| Compound | Symmetry | System | Functional | Remark | Result | observed |
|---|---|---|---|---|---|---|
| CuZnAl | P-62m, #189 | - | GGA-PBE | - | magnetic moment per atom 0.00 μB/atom | - |
| KBaP | F-43m, #216 | - | DD-r2SCANH with spin-orbit coupling | - | theoretical VBM–CBM gap 2.28 eV | - |
| calcite-type VBO$_3$ | R-3c, #167 | - | HSE06 hybrid DFT | - | magnetic moment per atom 0.40 μB/atom | saturation moment per atom 0.362 μB (single crystal, static magnetisation) |
| CaBe$_2$P$_2$ | P-3m1, #164 | - | r2SCAN+rVV10 | - | density 2.51 g/cc; atomization energy per atom 4.28 eV atom⁻¹ | - |
| α-GeTe | R3m, #160 | +2.4% biaxial strain in the (0001) plane, other dimensions held | B3PW91 | - | theoretical E$_g$ (direct) 1.429 eV | - |
| KGe$_2$SbTe$_4$ | C2/m, #12 | - | r2SCAN+rVV10 | - | formation energy per atom -0.30 eV atom⁻¹ | - |
| BaCaCdBiAs | Cmc2$_1$, #36 | - | HSE06 hybrid DFT | - | theoretical E$_g$ (direct) 0.76 eV; density 5.92 g/cc; E$_{hull}$ (compound itself excluded from the hull) 17 meV/atom | - |
| TbCrO4 | P21/c | - | r2SCAN+U | - | formation energy per atom -2.73 eV atom⁻¹ | - |
| SrReO$_3$ | Imma, #74 | - | r2SCAN meta-GGA | - | density 8.55 g/cc; atomization energy per atom 5.88 eV atom⁻¹ | - |
| BaPbO$_3$ | Imma, #74 | +1% uniaxial strain along [100] | DFT-LDA | doubtful: the gap is so narrow that the bands may be inverted | effective mass of electrons 0.73 m_0 | - |
| WV2Br12 | P-31m, #162 | - | r2SCAN+U+rVV10 | - | density 4.84 g/cc; E$_{hull}$ (compound itself excluded from the hull) 3 meV/atom | - |
| LiCrS | F-43m, #216 | transition: Néel | r2SCAN fit to orders, Monte Carlo | - | Néel temperature from energy mapping 225 K | - |
| Cd$_3$Se | P4/mmm, #123 | wavelength: 633, thickness: 10 | r2SCAN, for the best-conducting or the mean polarisation | - | lowest plasmon energy for the most conductive or the average polarisation 9.11 eV | - |
| Mg3Ag2H2 | I4/mmm | - | r2SCAN meta-GGA | - | formation energy per atom -0.14 eV atom⁻¹ | - |
| rock salt ZrP | - | - | r2SCAN meta-GGA | - | V/N 18.5 Å3/atom | volume 18.30 Å³/atom (diffraction) |
| Ta$_2$O$_5$ | I4$_1$/amd, #141 | temperature: 300 | r2SCAN meta-GGA | - | Wigner coherence term as a fraction of the total lattice thermal conductivity at room temperature (r2SCAN, Boltzmann transport) 12 %; 4ph scattering rate Γ$_{4ph}$ normalised by the total rate for heat-carrying modes at room temperature (BTE with r2SCAN force constants) 13 % | - |